First-principles data

Q: What does r²SCAN give for Sc3Pt2Sn3 (space group P-62m)?
A: The states at Fermi level with spin-orbit coupling is 0.42 per eV per atom.

Task: estimate the r2SCAN+rVV10 result for LiUO2(AsO4)·4H2O (space group P4/n).
Answer: mean phonon frequency (Li) 413 cm-1, mean phonon frequency (U) 143 cm-1, mean phonon frequency (H) 1689 cm-1, mean phonon frequency (As) 329 cm-1 and mean phonon frequency (O) 411 cm-1

Task: estimate the r2SCAN with HSE06 band edges result for nitrogen substituting for sulfur (N_S) in GaMg2AgS4 (space group I-42m) (remark: further charges may be stable).
Answer: zero phonon line (electron capture at charge 0) 2.16 eV, relaxation energy (electron capture at charge 0) 0.37 eV, mean phonon energy (electron capture at charge 0) 43 meV, lower bound on the Huang Rhys factor (electron capture at charge 0) 8.8, classical barrier to nonradiative capture (electron capture at charge 0) 2.15 eV and emission peak if radiative (electron capture at charge 0) 1.79 eV

Task: estimate the r²SCAN result for MgFe4Al8 (space group I4/mmm).
Answer: nearest neighbours (Fe–Al) 2.50 Å and nearest neighbours (Mg–Al) 2.87 Å

Q: What does SCAN+rVV10 give for Al4NP3 (space group Amm2) (on the lattice of Ga4NP3) (remark: doubtful: the gap is so narrow that the bands may be crossed or inverted)?
A: The calculated band gap is 0.09 eV.

Q: What does r²SCAN give for ErTi2Ga4 (space group I4/mmm)?
A: The mean on site force constant (Er) is 117 N/m, the mean on site force constant (Ti) is 139 N/m and the mean on site force constant (Ga) is 105 N/m.

Task: estimate the r²SCAN result for Ru2CoHfB (space group P4/mmm).
Answer: plasma frequency 3.04 eV, rms Fermi velocity 3.26 ×10⁵ m/s, resistivity times mean free path 19.6 ×10⁻¹⁶ Ω m², lowest plasma frequency 3.03 eV, highest plasma frequency 3.05 eV and resistivity times mean free path along best axis 19.0 ×10⁻¹⁶ Ω m²

Task: estimate the revPBE result for rock-salt lithium bromide.
Answer: calculated band gap 4.88 eV
When LiBr (Fm-3m) is measured, the band gap is 7.6 eV (NaCl structure).

Task: estimate the r2SCAN+rVV10 result for Rb2InBr5 (space group I4mm).
Answer: distance to the next valence band 0.00 eV

Task: estimate the r2SCAN+rVV10 result for NpLa2Tl3Se6 (space group C2/m).
Answer: electron density of states mass 3.0 m_e, effective density of conduction states at 300 K 1.3e+20 per cm³, distance to the next conduction band of its spin 0.04 eV, hole mass 11 m_e, hole density of states mass 7.0 m_e and effective density of valence states at 300 K 4.7e+20 per cm³

Q: What does r2SCAN+U shifted to the HSE06 gap give for NiCO3 (nickel carbonate) (space group Pnma)?
A: The refractive index at long wavelengths is 1.80, the electronic permittivity is 3.23, the refractive index at 589 nm is 1.82, the birefringence at long wavelengths is 0.170, the birefringence at 589 nm is 0.183 and the Abbe number is 45.
Measurements on NiCO3 (calcite type, R-3c) find a refractive index of 1.721 (at 589 nm, along c).

Q: What does r2SCAN+rVV10 with HSE06 band edges give for MoO2(101) (P42/mnm) on Cu3TaS4(110) (P-43m) (remark: this method failed a lab check: a barrier's change between two metals on one substrate)?
A: The electron barrier is 1.26 eV and the hole barrier is 1.59 eV.

Q: What does r²SCAN give for PuOSe (space group P4/nmm) (remark: has imaginary modes)?
A: The most imaginary phonon frequency is -345 cm-1.

Q: What does r²SCAN give for the (130) facet of V3CP (space group Cmcm)?
A: The work function is 4.34 eV.

Q: What does r2SCAN+rVV10 give for Rb2Se2S (space group Cmc21)?
A: The electron density of states mass is 0.85 m_e, the effective density of conduction states at 300 K is 2e+19 per cm³, the distance to the next conduction band is 1.20 eV, the hole mass is 3.5 m_e, the hole density of states mass is 6.1 m_e and the effective density of valence states at 300 K is 3.7e+20 per cm³.

Q: What does r2SCAN+rVV10 give for GeSCl2 (space group Pnna)?
A: The energy above hull is 8 meV/atom, the cohesive energy is 3.30 eV/atom and the density is 2.72 g/cm³.

Task: estimate the r²SCAN result for hexagonal GaYO3 (space group P63cm).
Answer: electron effective mass 0.41 electron masses

Task: estimate the r²SCAN result for Cu3SbSe4 (space group Pmn21).
Answer: shear modulus 24.3 GPa, Young's modulus 64.8 GPa, Poisson ratio 0.33, density 5.77 g/cm³, hydrostatic bulk modulus 64.5 GPa and universal anisotropy index 0.30
When Cu3SbSe4 (I-42m) is measured, the shear modulus is 19 GPa (298 K), the Young's modulus is 53 GPa (298 K), the Poisson's ratio is 0.3 (polycrystal, 96.6% dense, 295 K, from measured sound velocities) and the density is 6 g/cm³ (298 K, pycnometric).

Q: What does r²SCAN give for CuTiZr2 (space group P4/mmm)?
A: The mean Bader basin volume (Zr) is 19.8 Å³, the mean Bader basin volume (Ti) is 16.2 Å³ and the mean Bader basin volume (Cu) is 19.0 Å³.

Task: estimate the r²SCAN result for In4Y3LaS12 (space group Pm).
Answer: density 4.617 g/cm³, mean distance to the nearest neighbour 2.612 Å, lattice constant a 6.526 Å, lattice constant b 9.642 Å, lattice constant c 7.142 Å and β of the conventional cell 90.19 °

Q: What does r2SCAN+U give for MnZnO2 (space group I-42d)?
A: The electrons per atom (filled shells, Zn 3d) is 9.9, the band centre from the valence band top (filled shells, Zn 3d) is -5.00 eV, the electrons per atom (filled shells, Mn 3d) is 5.2, the band centre from the valence band top (filled shells, Mn 3d) is -2.03 eV, the electrons per atom (filled shells, O 2p) is 5.3 and the band centre from the valence band top (filled shells, O 2p) is -3.37 eV.

Q: What does HSE06+SOC give for valence-band holes in zinc-blende aluminum phosphide (space group F-43m)?
A: The Seebeck coefficient at 900 K (doping 1e+18 per cm³) is 735 μV/K, the Seebeck coefficient at 900 K (doping 1e+19 per cm³) is 537 μV/K, the Seebeck coefficient at 900 K (doping 1e+20 per cm³) is 340 μV/K and the Seebeck coefficient at 900 K (doping 1e+21 per cm³) is 156 μV/K.

Q: What does r2SCAN with HSE06 band edges give for lithium substituting for strontium (Li_Sr) in Aurivillius-phase strontium bismuth tantalate (space group Cmc21) (under the most favorable growth conditions for the defect)?
A: The formation energy with Fermi level in mid gap is 0.81 eV.

Q: What does Meep, on r2SCAN+rVV10 give for Hf3CBi (space group Pm-3m)?
A: The wire-grid extinction ratio at 193 nm is 17.5 dB and the wire-grid transmittance at 193 nm is 32 %.

Task: estimate the r²SCAN result for Sc4BS3 (space group Cmmm).
Answer: formation energy -1.79 eV per atom

Q: What does r2SCAN+rVV10 give for Nb2Te3 (space group C2/m)?
A: The plasma frequency is 1.69 eV, the rms Fermi velocity is 2.60 ×10⁵ m/s, the resistivity times mean free path is 47.8 ×10⁻¹⁶ Ω m², the lowest plasma frequency is 1.30 eV, the highest plasma frequency is 2.04 eV and the resistivity times mean free path along best axis is 33.4 ×10⁻¹⁶ Ω m².

Q: What does r²SCAN give for η-Ni2Mo4C?
A: The superconducting gap is 0.56 meV, the gap spread is 40 %, the London penetration depth is 68 nm, the coherence length is 76 nm, the Sommerfeld coefficient with phonon enhancement is 16 mJ/(K² mol of formula units) and the states of both spins at Fermi level is 0.62 per eV per atom.

Task: estimate the r²SCAN result for CuRhTi (space group C2/c).
Answer: permittivity at 633 nm (ε1) 13 and permittivity at 633 nm (ε2) 29

Task: estimate the r2SCAN+rVV10 result for BiCa2I (space group P63/mmc).
Answer: density 4.90 g/cm³ and cohesive energy 3.46 eV/atom

Q: What does r²SCAN give for MnMgLaGe2 (space group I-4m2)?
A: The unscreened plasma energy of free electrons is 3.19 eV, the least unscreened plasma energy over polarisations is 2.84 eV, the lowest plasmon is 14.22 eV, the sunlight absorbed by an opaque piece is 50 %, the daylight through a 10 nm film is 26 % and the width of hyperbolic range is 0.00 eV.

Task: estimate the r²SCAN result for LiKGe2 (space group I-42d).
Answer: volume 28.1 Å³ per atom

Q: What does r²SCAN give for SnPt2Mg2 (space group Immm)?
A: The bulk modulus is 108 GPa.